Sr6AsN (#12), uniaxial [100] strain of -2% / PBEsol / frequency of the lowest Γ-point optical mode (negative values denote imaginary frequencies) 50.97 cm⁻¹
HfTaO4 (I41md) / r2SCAN / frequency of the lowest Γ-point optical mode (negative values denote imaginary frequencies) -56.97 cm⁻¹
CuPt-ordered InAlP2 (R3m) / GFN1-xTB (tight binding) / frequency of the lowest Γ-point optical mode (negative values denote imaginary frequencies) 51.55 cm⁻¹
BiAlCa2O6 (#146) / PBEsol / frequency of the lowest Γ-point optical mode (negative values denote imaginary frequencies) 176.4 cm⁻¹ / orientationally averaged electronic relative permittivity εr,∞ 4.422 / polarization-averaged long-wavelength refractive index 2.103 / ne − no -0.187
AuPS2 (#8), uniaxial [001] strain of +2.4% / r²SCAN+D3(BJ) / frequency of the lowest Γ-point optical mode (negative values denote imaginary frequencies) 92.58 cm⁻¹
BGa3Al4N8 (#156) / PET-MAD-S 1.6 (machine-learned potential) / frequency of the lowest Γ-point optical mode (negative values denote imaginary frequencies) 70.97 cm⁻¹
ordered In0.8Al0.2As (#44) / r2SCAN / frequency of the lowest Γ-point optical mode (negative values denote imaginary frequencies) 47.46 cm⁻¹ / mean κ_lat (T = 300 K) 14.40 W/mK / average lattice thermal conductivity of the isotopically pure crystal at 300 K 14.42 W/mK
Ag7Al (P-1) / EAM (force field) / frequency of the lowest Γ-point optical mode (negative values denote imaginary frequencies) 69.75 cm⁻¹
CoCu2 (P-62m) / PET-OMat-S (machine-learned potential) / frequency of the lowest Γ-point optical mode (negative values denote imaginary frequencies) -40.43 cm⁻¹
PdAuZn (Cm) / r2SCAN / frequency of the lowest Γ-point optical mode (negative values denote imaginary frequencies) 65.56 cm⁻¹
HfK2TeO6 (#225) / PBEsol / frequency of the lowest Γ-point optical mode (negative values denote imaginary frequencies) 130.0 cm⁻¹ / orientationally averaged electronic relative permittivity εr,∞ 4.241 / polarization-averaged long-wavelength refractive index 2.059 / ne − no 0.000
Ir3Cr (#221) / AM05 / frequency of the lowest Γ-point optical mode (negative values denote imaginary frequencies) 128.0 cm⁻¹
NbRh2Hg (I4/mmm), -1% biaxial strain in the (001) plane / PBEsol / frequency of the lowest Γ-point optical mode (negative values denote imaginary frequencies) 101.2 cm⁻¹
M-type LuTaO4 (C2/c), -1% uniaxial strain along [001] / r2SCAN / frequency of the lowest Γ-point optical mode (negative values denote imaginary frequencies) 103.7 cm⁻¹ / orientationally averaged electronic relative permittivity εr,∞ 4.407 / polarization-averaged long-wavelength refractive index 2.099 [expt.: unstrained LuTaO4 (M'-type fergusonite, P2/a, P2/c): electronic permittivity = 4.18 (ceramic, 300 K, infrared reflectivity fit)]
GaCe3N (#221) / r2SCAN (remark: doubtful) / frequency of the lowest Γ-point optical mode (negative values denote imaginary frequencies) 86.04 cm⁻¹
ScPtCo2 (P4/mmm), at 10 GPa / r2SCAN / frequency of the lowest Γ-point optical mode (negative values denote imaginary frequencies) 154.4 cm⁻¹
Ru3Zr2GeSi3 (#38) / MACE-MPA-0 (machine-learned potential) / frequency of the lowest Γ-point optical mode (negative values denote imaginary frequencies) 68.36 cm⁻¹
In2B4As3Bi3 (#156), keeping the In2B4As3Sb3 lattice / r2SCAN / frequency of the lowest Γ-point optical mode (negative values denote imaginary frequencies) 24.15 cm⁻¹
InAlAsBi (#17) / PBEsol / frequency of the lowest Γ-point optical mode (negative values denote imaginary frequencies) 27.08 cm⁻¹
C5N4 (R3c) / rVV10 / frequency of the lowest Γ-point optical mode (negative values denote imaginary frequencies) 51.86 cm⁻¹
RuPdNi2 (P4/mmm), on the lattice of MnPdNi2 / HISS (remark: doubtful: the cells may be in different spin or electronic states, so their differences needn't come from the stated change) / frequency of the lowest Γ-point optical mode (negative values denote imaginary frequencies) 128.8 cm⁻¹
Cd2Pb4S3Se3 (#12), uniaxial [010] strain of +2.25% / PET-OMat-S (machine-learned potential) / frequency of the lowest Γ-point optical mode (negative values denote imaginary frequencies) -43.05 cm⁻¹
PtHf2SSe5 (#156), pressurized to 4 GPa / rVV10 / frequency of the lowest Γ-point optical mode (negative values denote imaginary frequencies) 30.28 cm⁻¹
BiNb3TaN3 (#8) / r2SCAN / frequency of the lowest Γ-point optical mode (negative values denote imaginary frequencies) 58.36 cm⁻¹